Compound	Symmetry	Case	observed	Method	Result
ScAsTe3	Pnma, #62	temperature: 600, bands: hse06, carriers: holes, doping: 19	-	strained cells' stresses (r2SCAN+rVV10)	longitudinal (P-wave) modulus fed into AMSET 44 GPa
TbPo	Fm-3m, #225	-	-	PBEsol	magnetization M 2.8 Bohr magnetons per atom
YCrO3	Pnma	-	-	r2SCAN+U	Pugh's ratio B/G 1.95; speed of sound (longitudinal) 7.79 km s⁻¹; transverse sound velocity 4.30 km s⁻¹; Debye velocity 4.79 km s⁻¹; characteristic Debye temperature Θ 643 K; minimum phonon thermal conductivity 1.8 W/(m·K)
Ag6SnSO8	I4_1/amd, #141	-	-	GAM	V/N 17 Å3/atom
Sr2Pd5Ga3	Ibam, #72	-	-	r2SCAN	mean Bader atomic volume of strontium 18.4 Å3; mean Bader atomic volume of palladium 22.5 Å3; mean Bader atomic volume of gallium 16.7 Å3
Mo2TaW2N5	P3m1, #156	-	-	r2SCAN+SOC	density of states N(E) averaged over approximately EF ± 0.2 eV 0.452 states/eV per atom
L21 LaCu2In	-	neutral La monovacancy, La-rich	-	r2SCAN	formation energy before geometry optimization 4.33 eV; total magnetic moment change ΔM 0.0 μ_B
Cu2MgSiSe3S	Cm, #8	-	-	r2SCAN with independent particles and HSE06's gap	polarization anisotropy of the absorption onset 0.23 eV; high-frequency dielectric constant ε∞ in the independent-particle approximation 6.43; theoretical maximum solar cell efficiency for a film 30 nm thick 3.29 %; absorption coefficient at 589 nm 0.00 per μm
2H-SnS2	P-3m1	+0.8% uniaxial strain along [11-20]	unstrained SnS2 (P-3m1): a = 3.649 Å (powder X-ray diffraction), density 4.5 g/cm³ (288 to 298 K)	r2SCAN+D3(BJ)	cell parameter a 3.660 Å; c-axis length 5.931 Å; mass density 4.390 g/cc; nearest-neighbor distance averaged over all atoms 2.564 Å; shortest S–neighbor distance in the first coordination shell 2.564 Å; longest S bond length in the first coordination shell 2.576 Å
Cu2CdSiTeS3	Cm, #8	temperature: 300, mass of: S, mass: 79.0	-	Boltzmann equation in r2SCAN+rVV10, with S's mass set to 79	κl,avg (300 K, BTE, r2SCAN, mass of one element modified) 2.93 W/(m·K); largest principal value of the r2SCAN BTE lattice thermal conductivity tensor at room temperature with the mass of one element artificially altered 3.21 W/(m·K); smallest principal component of the lattice thermal conductivity tensor at room temperature from the Boltzmann transport equation with r²SCAN and a modified mass for one element 2.65 W/(m·K); lattice thermal conductivity anisotropy κ_max/κ_min at room temperature with one element's mass changed (BTE, r2SCAN) 1.21; r2SCAN BTE isotope-pure κph at room temperature, averaged over directions, with one element assigned a different mass 2.96 W/(m·K); mean phonon Γ/ω at room temperature (r2SCAN BTE, atomic mass of one species altered) 3.20 %
MgAl5	P1	-	-	r2SCAN	Vzz(Mg) 0.05 ×10²¹ V/m²; η of the EFG at Mg 0.72; absolute value of eQV_zz/h at the magnesium nucleus 0.235 MHz; highest nuclear quadrupole resonance frequency of magnesium 0.065 MHz
CuAl2-type Fe2B	-	(111) face	-	r2SCAN	γ_surf 2.8 J m-2
LiRuO3	R3c, #161	-	-	r2SCAN	mass density 5.39 g/cc; energy above the convex hull of competing phases 12 meV/atom; atomisation energy per atom 4.75 eV atom⁻¹
Al2B3N5	I-4m2, #119	at 4 GPa	-	r2SCAN+D4	calculated energy gap 3.1 eV
ordered Rb1.5Li0.5CeS3	C2/m, #12	-	-	HSE06	calculated minimum direct energy gap 2.54 eV; calculated band gap with SOC 2.38 eV
WPd4Au	Pmmm	-	-	r2SCAN	worst-axis ρ0λ 18.8 ×10⁻¹⁶ Ω m²